* TaVAu₆ (Cmmm, #65): BEEF-vdW theoretical Eg 0.00 eV
* Magnéli phase V₃O₅ (P2/c, #13): r2SCAN+U shifted to the HSE06 gap theoretical offset of the absorption onset above the band gap 0.19 eV, direct optical absorption onset E_onset at 10 μm⁻¹ 2.00 eV, coefficient of direct absorption for 589 nm light 17 per μm, ideal solar conversion efficiency of a 0.5 micron thick PV cell without phonon-assisted absorption 22.8 %
* ZnIn₂PbCl₆ (R3, #146): WC effective mass of electrons 0.44 m_0
* Sr2MgAu3Ge4 (P-4m2): DFT-r2SCAN size of the Mg NMR quadrupolar coupling CQ 3.87 MHz, highest pure quadrupole resonance frequency of magnesium 1.16 MHz
* KB₃SeO₇ (P2₁/c, #14): r2SCAN shifted to the HSE06 gap direct optical absorption onset E_onset at 1 μm⁻¹ 6.16 eV, theoretical offset of the absorption onset above the band gap 0.13 eV, direct optical absorption onset E_onset at 10 μm⁻¹ 6.25 eV, coefficient of direct absorption for 589 nm light 0.00 per μm, ideal solar conversion efficiency of a 0.5 micron thick PV cell without phonon-assisted absorption 0.0 %
* La2CoRuGe2 (P-4m2): DFT-r2SCAN zz component of the Ge electric-field-gradient tensor in its principal axis system -1.45 ×10²¹ V/m², (Vxx − Vyy)/Vzz at the Ge site 0.94, size of the Ge NMR quadrupolar coupling CQ 6.86 MHz, highest pure quadrupole resonance frequency of germanium 1.06 MHz
* trigonal V₆C₅: DFT-r2SCAN (remark: metallic, and in good metals electrons carry most of the heat) Wiedemann–Franz estimate of the electron thermal conductivity in PBEsol at 300 K 13 W m⁻¹ K⁻¹, B/G 1.35, longitudinal speed of sound 9.36 km s⁻¹, shear wave velocity 5.71 km s⁻¹, Debye velocity 6.31 km s⁻¹, θD 881 K, theoretical minimum κL 2.5 W m⁻¹ K⁻¹
* Cs₃TlV₂O₈ (P3̄m1, #164): DFT-r2SCAN effective mass of electrons 11.00 m_0
* Cs₂NaPuF₆ (Fm3̄m, #225): r2SCAN+U energy above the convex hull 8 meV atom⁻¹, ρ 5.54 g/cm3
* LiInMo3O8 (P3m1), interstitial H: r2SCAN with HSE06 band edges number of singly occupied orbitals in the +1 charge state 0.00, number of singly occupied orbitals in the 0 charge state 1
* Ta₅VPd₂ (P4̄m2, #115): MACE-MPA-0 (machine-learned potential) stiffness matrix element C44 64.16 GPa, Hill-averaged Poisson ratio 0.338, polycrystalline longitudinal sound velocity 4.591 km s⁻¹, polycrystalline transverse sound velocity 2.273 km s⁻¹, ΘD (elastic) 297.4 K
* Ba₃InS₄Cl (I4/mcm, #140): vdW-DF2 formation enthalpy -2.00 eV atom⁻¹
* CdZn4S2Te3 (R3m), +1.6% biaxial strain in the (10-10) plane: DFT-r2SCAN (remark: without LO-TO splitting) highest phonon wavenumber at q = 0 (without LO–TO splitting) 313 cm-1
* Nd₁₂Re₅C₁₅ (P6̄2m, #189): DFT-r2SCAN absorption cross section per unit volume of a small sphere in water from 400 to 700 nm 12 μm²/μm³, absorption cross section per unit volume of a small sphere in water from 700 to 1350 nm 3.7 μm²/μm³
* NaGaO₂ (R3̄m, #166), +1% biaxial strain parallel to (0001): r2SCAN+rVV10 average volume per atom 10.3 Å³/atom [lab value: unstrained NaGaO2 (Pna21): volume 13.12 Å³/atom (diffraction)]
* Fe(H₂PO₂)₃ (R3̄, #148): r2SCAN+rVV10 compression modulus 25 GPa
* PbHgS2 (C2/m): HLE16 (remark: doubtful) hole eff. mass (directional harmonic avg.) 0.541 m_0
* TiWZn (P4/nmm): DFT-r2SCAN ε2 at 0.5 eV excluding the intraband (Drude) term 48, ε2 at 0.75 eV excluding the intraband (Drude) term 43, ε2 at 1 eV excluding the intraband (Drude) term 42, ε2 at 1.25 eV excluding the intraband (Drude) term 39, ε2 at 1.5 eV excluding the intraband (Drude) term 41, ε2 at 2 eV excluding the intraband (Drude) term 31
* Mg₆Ga₂N (P4/mmm, #123): DFT-r2SCAN formation enthalpy -0.32 eV atom⁻¹
* CrSbS3 (P21/m): r2SCAN + spin-orbit coupling MAE per unit volume 0.066 MJ/m³, E_MCA 0.044 meV per magnetic atom, net spin magnetization 0.33 T
* NbPdAl₂ (P4/mmm, #123): DFT-r2SCAN zz component of the Nb electric-field-gradient tensor in its principal axis system 5.50 ×10²¹ V/m², (Vxx − Vyy)/Vzz at the Nb site 0.00, size of the Nb NMR quadrupolar coupling CQ 42.6 MHz, highest pure quadrupole resonance frequency of niobium 7.10 MHz, zz component of the Pd electric-field-gradient tensor in its principal axis system 5.57 ×10²¹ V/m², (Vxx − Vyy)/Vzz at the Pd site 0.00
* NiRuIr (Imm2), 193Ir Mössbauer spectrum: DFT-r2SCAN Ir isomer shift relative to Ir metal 1.01 mm/s
* CoSi₂ (P4/mmm, #123): DFT-PBEsol lowest zone-centre optic mode frequency (negative when imaginary) 213.1 cm-1
* SnSb₂Te₄/SnSe₂ heterobilayer: r2SCAN+rVV10 with HSE06 band edges (remark: unreliable, as it has next to no gap; this method failed a lab check: barrier for holes) valence band lineup (SnSe₂ measured from SnSb₂Te₄) -1.327 eV